Simulation summary

When MgCoF4 (space group I41md) (at 600 K) is calculated with r2SCAN+U, the single-grain lattice thermal conductivity κ_l (a axis, 100 nm grain) is 3.8 W/m·K, the κ_L along b in a single 100 nm grain is 3.8 W/m·K and the intragranular κ_lat along the c axis (grain size 100 nm) is 5.2 W/m·K. When Cl substituting for O (5-fold site) in Ba2CuWO6 (space group I4/mmm) (1 in 24) is calculated with GGA-PBEsol, the substitution energy is 1.44 eV. When I4/mmm In(101) on top of P6_3/mmc SrIn2P2(0001) is calculated with r2SCAN+rVV10, the shortest film–substrate distance is 2.82 Å and the dipole potential step across the interface is -0.509 eV. We ran HSE06 on Cs2SiF6 (space group Fm-3m) (+1% biaxial strain in the (111) plane) and found that its volume is 20.5 Å³/atom. In the lab, unstrained Cs2SiF6 (Fm-3m) shows a volume of 19.52 Å³/atom (diffraction). When Li substituting for Hg in Ag2HgGeS4 (space group Pc, no. 7) (defect formation energy minimized over growth conditions) is calculated with r2SCAN with HSE06 band edges (remark: further charges may be stable), the formation energy ΔE_f with the Fermi level at the center of the bandgap is 0.06 eV. We ran r²SCAN on Ca16Mg12Zn (space group Cm) and found that its Drude plasma frequency is 2.09 eV, its root-mean-square Fermi velocity is 2.61 ×10⁵ m/s, its bulk resistivity × electron mean free path is 31.8 ×10⁻¹⁶ Ω m², its min. plasma freq. is 2.03 eV, its ω_p,max is 2.19 eV and its resistivity × MFP along the best axis is 29.0 ×10⁻¹⁶ Ω m². We ran r²SCAN on Y2Ge (space group P-62m, no. 189) and found that its E_f is -0.79 eV per atom. When Mn5Si (space group Cmmm, no. 65) is calculated with GGA-PBEsol (remark: without LO-TO splitting), the highest-frequency Γ mode without LO–TO splitting is 389 cm^-1.